With r2SCAN+rVV10 with HSE06 band edges, we obtain for HfB2(0001)/Ge2As2Te5(0001) (remark: this method failed a lab check: a barrier's change between two metals on one substrate) a φBn of -0.102 eV and a φBp of 0.554 eV.
With r2SCAN, we obtain for YAl2Si2 (P-3m1) a ħω_max of 48 meV.
With PBEsol, we obtain for ordered Ba1.5Sr0.5GeO3 (P-3m1, #164) ((10-10)-plane biaxial strain: -2%) (remark: doubtful) a conduction-band effective mass of 0.73 m₀.
Calculations on Rh2BaSi2 (I4/mmm, #139) with r2SCAN yield a DOS at the Fermi level of 0.23 per eV per atom.
With r2SCAN, we obtain for AuYO3 (P21/m, #11) a ΔEf of -2.07 eV atom⁻¹.
Calculations on a single lanthanum impurity atom in Al3Ti (I4/mmm, #139) with r2SCAN (remark: it replaces Ti) yield an enthalpy of dissolution per solute atom at saturation of 2.56 eV and a volume change ΔV of 23.3 Å³ per solute atom.
With PBEsol, we obtain for CrC6O6 (Pnma) a calculated Eg of 3.86 eV.
Calculations on La4Ga6O15 (Ima2) with r2SCAN + SOC yield a bandgap (r2SCAN, SOC included) of 3.70 eV.
With r2SCAN, we obtain for BaGeN2 (Cmce, #64) a hole eff. mass (a direction) of 0.81 m₀, a c-axis hole effective mass of 1.1 m₀ and a hole effective mass along b of 20 m₀.
Calculations on FeMnSi (P-62m, #189) with r2SCAN yield an avg. Bader vol. (Mn) of 10.7 Å^3, an avg. Bader vol. (Fe) of 11.8 Å^3 and an avg. Bader vol. (Si) of 13.7 Å^3.
Calculations on crystalline W3Ta on amorphous Al2O3 with r2SCAN (remark: a learned potential made the glass; this method failed its lab check) yield an effective work function of the metal on the dielectric of 4.301 eV.
Calculations on a Ta-for-Ti substitution (TaTi) in TiLiF5 (C2/c, #15) with HSE06 (remark: further charges may be stable) yield a (+/0) charge transition level above the VBM of 5.67 eV and a (+/0) charge transition level below the CBM of 0.70 eV.
With r2SCAN, we obtain for rhombohedral NdOF a centre of the most intense infrared absorption band of 388 cm-1, an absolute infrared intensity of the most intense band of 607 km/mol, a sum of infrared (IR) band intensities of 1669 km/mol and a highest infrared-active longitudinal optical mode frequency of 554 cm-1.
Calculations on a Ru-for-Ti substitution (RuTi) in perovskite TiYO3 (Pnma, #62) (1 out of 8) with HSE12s (remark: doubtful) yield a calculated widest gap in the density of states around EF of 1.383 eV. Experimentally, undoped TiYO3 (Pnma) has a band gap of 0.6 eV (single crystal, 4 K, absorption onset).
Calculations on WTa8Zn7O28 (P1, #1) with r2SCAN yield a mean atomic volume of 12.5 Å³ per atom.
Calculations on InCo8Sc3 (P3m1, #156) with r2SCAN yield a logarithmic derivative of the magnetic moment with respect to volume of 0.98 and a bulk modulus under hydrostatic loading of 134 GPa.